{"compound": "MoSi2-type Au2Al", "system": "(001) surface, 8.8 Å slab", "method": "DFT-PBEsol", "work function φ [eV]": 4.8}
{"compound": "orthorhombic BaI2", "space_group": "Pnma", "method": "DFT-r2SCAN", "ε∞ (r2SCAN)": 4.09}
{"compound": "Cs2NaBiO4", "space_group": "I-4", "system": "temperature: 300", "method": "PET-OMAD, anharmonic (SCPH), at 300 K (on a structure that the potential relaxed and DFT didn't)", "SCPH atomic volume at 300 K using a machine learning interatomic potential [Å^3/atom]": 22.81}
{"compound": "RbSn3As3", "space_group": "Pnma", "method": "r2SCAN+rVV10", "volume [Å^3/atom]": 30}
{"compound": "ordered AlP0.5Sb0.5", "space_group": "P3m1", "system": "-4.5% (0001) biaxial strain", "method": "DFT-PBEsol", "volume [Å^3/atom]": 23}
{"compound": "CsCuF4", "space_group": "I4/mcm", "method": "DFT-HSE06", "volume [Å^3/atom]": 16}
{"compound": "SiC", "space_group": "P3m1", "measured": "SiC (cubic, F-43m): smallest direct gap 6.0 eV (300 K)", "method": "DFT-PBE", "calculated min. direct gap [eV]": 2.866}
{"compound": "SnBi", "space_group": "I-4m2", "system": "+3.6% (100) biaxial strain", "method": "DFT-PBEsol", "frequency of the lowest Γ-point optical mode (negative values denote imaginary frequencies) [1/cm]": 16.68}
{"compound": "Sr2InTaO6", "space_group": "Fm-3m", "measured": "Sr2InTaO6 (P21/c): band gap 3.84 eV (powder, diffuse reflectance)", "method": "DFT-r2SCAN", "calculated electronic band gap [eV]": 4.9}
{"compound": "Fe2GaAl3", "space_group": "P4mm", "method": "DFT-r2SCAN", "energy above the lowest-energy combination of other phases [meV/atom]": 31}
{"compound": "ordered Cd0.5Zn0.5S", "space_group": "P-4m2", "method": "GLLB-SC", "calculated min. direct gap [eV]": 2.811}
{"compound": "fluorite-type LaH2", "space_group": "Fm-3m", "system": "-0.5% biaxial strain in the (001) plane", "measured": "unstrained LaH2 (Fm-3m): resistivity 30 μΩ cm (295 K)", "method": "DFT-PBEsol", "frequency of the lowest Γ-point optical mode (negative values denote imaginary frequencies) [1/cm]": 842.7, "phonon resistivity ρph perpendicular to c at T = 300 K [μΩ-cm]": 15.98, "e-ph resistivity at 300 K (I ∥ c) [μΩ-cm]": 16.54, "λ": 0.197, "electron mean free path at 300 K [nm]": 10.57}